Computed values

compound, space group, system, theory, remark, atomic volume [A^3/atom], measured
Mn3S2Se, I-4m2, -1.2% biaxial strain in the (001) plane, PBE, not the ground state, 23.4, -
Ta3Ag, Pm-3m, -, WC, -, 17.5, -
Hf2Ni, I4/mcm, -, MACE-MPA-0 (machine-learned potential), -, 18.0, volume 17.95 Å³/atom (diffraction)
TaV2B6, R-3m, -, PBEsol, -, 8.2, -